1. platinum monogermanide (PtGe) (P6$_{3}$/mmc): r²SCAN (remark: metallic, and in good metals electrons carry most of the heat) B/G ratio 3.33, speed of longitudinal sound waves 4.25 km s⁻¹, transverse elastic wave velocity v$_{t}$ 1.97 km s⁻¹, average acoustic velocity 2.22 km s⁻¹, Debye characteristic temperature 256 K, theoretical minimum κ$_{L}$ 0.68 W/m·K [experiment: PtGe (orthorhombic MnP-type, Pnma): Debye temperature = 274 K (ceramic, calorimetric, low-temperature specific heat fit below 6 K)]
2. Cd1 Lu1 Rb1 Se3 (Cmcm): r2SCAN+rVV10 shifted to the HSE06 gap direct optical absorption onset E$_{onset}$ at 1 μm⁻¹ 3.13 eV, theoretical blueshift of the absorption onset from the bandgap 0.12 eV, direct optical absorption onset E$_{onset}$ at 10 μm⁻¹ 3.61 eV, coefficient of direct absorption for 589 nm light 0.00 per μm, limiting efficiency of a 0.5-micrometre-thick solar cell based on the direct absorption spectrum 3.5 %
3. BaSr$_{3}$Cu$_{2}$As$_{2}$O$_{2}$ (Pm): HSE06 mean Ba–neighbor distance (2 nearest neighbors) 2.664 angstrom, mean Sr–neighbor distance (2 nearest neighbors) 2.650 angstrom
4. TiTa$_{2}$W$_{3}$N$_{6}$ (P3m1): GGA-PBEsol theoretical band-gap energy 0.00 eV
5. ZrMnSi$_{2}$ (Immm), double counting: fixed, kelvin: 600: PBEsol+DMFT at 600 K with a fixed double counting, paramagnetic gap in the paramagnetic DMFT spectral function 0.0 eV, effective mass enhancement from dynamical mean-field theory 2.30, DMFT Sommerfeld coefficient C$_{el}$/T per formula unit 23.1 mJ/(mol K²), largest long-lived local moment along one axis in paramagnetic DMFT 1.30 μ_B, largest DMFT instantaneous on-site magnetic moment (z component) 2.29 μ_B
6. ZnAl3 (Pm-3m), (111) surface: r²SCAN r²SCAN ΔE$_{ads}$(F) -1.397 eV
7. Th$_{7}$Pb (Fm$\bar{3}$m): r²SCAN Pb 6p orbital occupancy per atom 2.6, centre of gravity of the occupied Pb 6p states with respect to the Fermi energy -2.07 eV
8. In$_{7}$Ga$_{2}$Bi$_{2}$ (C2/m): r²SCAN ratio of absorption cross-section to particle volume for a small sphere suspended in water at wavelengths of 400 to 700 nm 5.4 μm²/μm³, ratio of absorption cross-section to particle volume for a small sphere suspended in water at wavelengths of 700 to 1350 nm 1.4 μm²/μm³
9. K$_{3}$B$_{6}$O$_{10}$Br (R3m): PBE+D3 atomic volume 13.2 Å³ per atom [experiment: volume = 13.12 Å³/atom (296 K, diffraction)]
10. MgVO$_{2}$ (C2/m): mBJ largest atomic spin magnetic moment 2.602 μ_B
11. W$_{3}$VC$_{4}$ (Pmm2): PET-OMat-S (machine-learned potential) lowest optical-branch frequency at the BZ center (negative for an imaginary mode) 165.4 cm⁻¹
12. Nb$_{4}$InGaC$_{2}$ (P$\bar{6}$m2), -1.6% (0001) biaxial strain: r²SCAN out-of-plane strain ε$_{⊥}$ for the (0001) orientation 1.411 %
13. Cs4CdU3O12 (Im-3m): r2SCAN shifted to the HSE06 gap + SOC direct optical absorption onset E$_{onset}$ at 10 μm⁻¹ 3.96 eV, coefficient of direct absorption for 589 nm light 0.00 per μm, limiting efficiency of a 0.5-micrometre-thick solar cell based on the direct absorption spectrum 2.0 %
14. double perovskite barium indium niobate, antisite indium on the niobium sublattice: HSE06 (remark: further charges may be stable) (0/2-) transition level above the valence band 0.83 eV, (0/2-) transition level below the conduction band 4.29 eV
15. As$_{2}$SO$_{6}$ (P2$_{1}$2$_{1}$2), native arsenic interstitial: HSE06 (remark: further charges may be stable) (0/1-) acceptor level above the valence band 3.26 eV, (0/1-) acceptor level below the conduction band 2.53 eV, (1-/2-) double acceptor level above the valence band 3.88 eV, (1-/2-) double acceptor level below the conduction band 1.91 eV, (2-/3-) triple acceptor level above the valence band 5.00 eV, (2-/3-) triple acceptor level below the conduction band 0.79 eV
16. Cs$_{3}$Pb$_{4}$Cl$_{12}$ (Im$\bar{3}$): r2SCAN+rVV10 intraband plasma frequency 1.80 eV, root-mean-square Fermi velocity 5.06 ×10⁵ m/s, product of electrical resistivity ρ and carrier mean free path λ 81.4 ×10⁻¹⁶ Ω m²